Calculated properties

When TmRu3B2 [P6/mmm] is calculated with DFT-r2SCAN, the ħω_p is 4.48 eV, the √⟨v_F²⟩ is 4.13 ×10⁵ m/s, the ρ·λ is 11.3 ×10⁻¹⁶ Ω m², the minimum plasma energy ħω_p is 3.87 eV, the ωp,max is 5.50 eV and the resistivity × MFP along the best axis is 8.64 ×10⁻¹⁶ Ω m².
When Ba2CoNpO6 [Fm-3m] is calculated with r2SCAN+U, the energy above hull (E_hull) is 0.0 meV atom⁻¹ and the density is 7.61 g/cc.
We ran r2SCAN+rVV10 on Sr3Sb2 [P-3m1] and found that its elastic stiffness constant C11 is 59.0 GPa, its elastic stiffness constant C12 is 26.6 GPa, its elastic stiffness constant C13 is 24.8 GPa, its elastic stiffness constant C33 is 33.0 GPa, its elastic stiffness constant C44 is 22.9 GPa and its elastic stiffness constant C14 is -5.0 GPa.
We ran DFT-r2SCAN on Nb4ZnC2P [P-6m2] (remark: metallic, and in good metals electrons carry most of the heat) and found that its κel at 300 K from the Wiedemann–Franz relation is 23 W m⁻¹ K⁻¹, its bulk-to-shear modulus ratio is 1.52, its P-wave velocity VP is 6.97 km/s, its transverse sound velocity is 4.12 km/s, its average speed of sound is 4.57 km/s, its θ_Debye is 563 K and its minimum lattice thermal conductivity is 1.4 W m⁻¹ K⁻¹.
We ran r2SCAN with HSE06 band edges on V_P in MgBeSn2P4 [I-4] and found that its luminescence band width at 300 K for capture of a hole by the defect with charge -1 is 0.26 eV.
We ran DFT-HSE06 on P_Se in Si2Se [Cmcm] and found that its acceptor ionization energy (0/-1) is 0.28 eV and its (0/-1) thermodynamic transition level below the conduction band edge is 0.22 eV.
When RbTl2MnBr6 [P1] is calculated with r2SCAN+U+rVV10, the formation enthalpy is -1.11 eV per atom.
We ran r2SCAN+rVV10 on Ce4N2Te2Se [C2/m] and found that its EFG Vzz (N) is -1.09 ×10²¹ V/m², its nitrogen electric field gradient (EFG) asymmetry parameter is 0.12, its unsigned quadrupole coupling constant (QCC) of N is 0.540 MHz, its highest zero-field quadrupole resonance frequency of the N nuclei is 0.421 MHz, its EFG Vzz (Te) is 1.06 ×10²¹ V/m² and its tellurium electric field gradient (EFG) asymmetry parameter is 0.22.
When C22H24N4O4Zn [P-1] is calculated with r2SCAN+rVV10, the elastic stiffness constant C44 is 6.7 GPa, the elastic stiffness constant C55 is 15.6 GPa, the elastic stiffness constant C66 is 8.7 GPa, the elastic stiffness constant C14 is -1.3 GPa, the elastic stiffness constant C15 is -14.3 GPa and the elastic stiffness constant C16 is 5.3 GPa.
We ran PBEsol+D3 on Al3AsSb2 [I-4m2] and found that its calculated band-gap energy is 0.90 eV.
When the (10-10) facet of ε-TaN [P-62m] (Ta-terminated, with N beneath and, on the other side, TaN-terminated, with Ta beneath) is calculated with DFT-r2SCAN, the averaged surface energy E_surf is 3.28 J/m2 and the average isotropic surface stress (positive = tensile) is 1.2 N/m.
We ran LDA+SOC on 2H-TaS2 and found that its formation enthalpy is -1.23 eV per atom. As measured, TaS2 (P63/mmc) has a formation enthalpy of -354 kJ/mol (powder, Kubaschewski's thermochemical tables).
We ran HSE06 with spin–orbit coupling on hole carriers in WZ AlAs and found that its thermopower S with 1e+18 carriers/cm³ at 600 K is 566 uV/K, its thermopower S with 1e+19 carriers/cm³ at 600 K is 371 uV/K, its thermopower S with 1e+20 carriers/cm³ at 600 K is 195 uV/K and its thermopower S with 1e+21 carriers/cm³ at 600 K is 76 uV/K.
When In_P in Ba3In2P4 [C2/c] (site 8f at 0.12 0.33 0.03, in the growth that favours it most) is calculated with r2SCAN+rVV10 with HSE06 band edges (remark: further charges may be stable), the E_form (EF at midgap) is 2.00 eV.
We ran DD-RSH-CAM on Sc2InAlN4 [P3m1] and found that its calculated direct gap Eg,dir is 2.987 eV.
When InSb2Se [C2/m] is calculated with DFT-HSE06, the calculated smallest direct gap is 0.82 eV.